{"compound": "delafossite CuGaO2", "space_group": "R-3m", "system": "at 10 GPa", "method": "r²SCAN", "computed band gap [eV]": 1.5, "measured": "CuGaO2 (R-3m) at ambient pressure: band gap = 2.55 eV (powder, optical absorption)"}
{"compound": "RbLi2MoBr8", "space_group": "P-1", "method": "r2SCAN+U+rVV10", "computed band gap [eV]": 0.0}
{"compound": "YMn2P2", "space_group": "#139", "method": "r²SCAN", "computed band gap [eV]": 0.0}
{"compound": "GdAlNb2O6", "space_group": "#5", "method": "HSE", "computed band gap [eV]": 2.4}
{"compound": "ScCuGe2", "space_group": "#63", "method": "r²SCAN", "computed band gap [eV]": 0.0}
{"compound": "In3NAsSb", "space_group": "#8", "method": "HSE", "computed band gap [eV]": 0.0}
{"compound": "ScSb2O4Cl", "space_group": "#123", "system": "constrained to the LuSb2O4Cl lattice", "method": "HSE", "computed band gap [eV]": 1.8}
{"compound": "Ce2EuSi2S8", "space_group": "#9", "method": "r²SCAN", "computed band gap [eV]": 0.1}
{"compound": "Cs2CePa2Se6", "space_group": "C2/m", "method": "HSE", "computed band gap [eV]": 0.0}
{"compound": "La6FeNi2", "space_group": "#14", "method": "r²SCAN", "computed band gap [eV]": 0.0}
{"compound": "TaNb2W4Ti", "space_group": "#166", "method": "r²SCAN", "computed band gap [eV]": 0.0}
{"compound": "Cs2LiScAt6", "space_group": "#225", "method": "HSE", "computed band gap [eV]": 2.8}
{"compound": "Li3Mg5PbSb3", "space_group": "R3m", "method": "HSE", "computed band gap [eV]": 0.7}
{"compound": "Y2AuGe2", "space_group": "#12", "method": "r²SCAN", "computed band gap [eV]": 0.0}
{"compound": "NaLuS2", "space_group": "R-3m", "method": "GGA-PBE", "computed band gap [eV]": 2.3}
{"compound": "In4As2PSb", "space_group": "#82", "system": "biaxially strained by -1% in the (001) plane", "method": "HSE", "computed band gap [eV]": 0.5}
{"compound": "K2NaInI4", "space_group": "#10", "method": "HSE", "computed band gap [eV]": 3.5}
{"compound": "Nb2C", "space_group": "#164", "system": "shear strain of +1.2% between the [1-100] and [11-20] directions", "method": "HSEsol", "computed band gap [eV]": 0.0, "measured": "unstrained NbC0.5 (alloy, orthorhombic): band gap = 0 eV (a metal, no gap)"}
{"compound": "RbSm2CuS4", "space_group": "#63", "method": "HSE", "remark": "4f levels left out", "computed band gap [eV]": 1.9}
{"compound": "Rh", "space_group": "P63/mmc", "method": "TM", "computed band gap [eV]": 0.0, "measured": "Rh (phase not stated): band gap = 0 eV (a metal, no gap)"}
{"compound": "Y4N3", "space_group": "R-3m", "method": "HISS", "computed band gap [eV]": 0.0}
{"compound": "MgLiCuSnS4", "space_group": "#82", "system": "+3% biaxial strain in (001), no Poisson relaxation", "method": "r²SCAN", "computed band gap [eV]": 1.1}
{"compound": "Ba4SbP2", "space_group": "I-42d", "method": "HSE", "computed band gap [eV]": 0.0}
{"compound": "Li3UO4", "space_group": "#47", "method": "HSE", "remark": "doubtful", "computed band gap [eV]": 2.8}
{"compound": "CsSbO2", "space_group": "C2/c", "method": "HSE", "computed band gap [eV]": 3.4}
{"compound": "ScCrTaO7", "space_group": "P1", "method": "r2SCAN+rVV10", "computed band gap [eV]": 2.2}
{"compound": "Au2CuAlTe4", "space_group": "#39", "method": "HSE", "computed band gap [eV]": 0.0}
{"compound": "HfTe4Cl6", "space_group": "#2", "method": "HSE", "computed band gap [eV]": 1.4}
{"compound": "CdI2-type HfS2", "system": "uniaxial strain ε = +2% along [1-100]", "method": "GW (G0W0 from HSE06)", "computed band gap [eV]": 2.2, "measured": "unstrained HfS2 (1T layered, P-3m1): band gap = 2.0 eV"}
{"compound": "Sc2In2P3F3", "space_group": "#5", "system": "uniaxial strain ε = +1.5% along [010]", "method": "HSE", "computed band gap [eV]": 1.2}
{"compound": "AgTlGeF6", "space_group": "#216", "system": "constrained to the NaTlGeF6 lattice", "method": "r2SCAN+rVV10", "computed band gap [eV]": 3.3}
{"compound": "Ra2CuSi2O7", "space_group": "P-421m", "method": "HSE", "computed band gap [eV]": 3.9}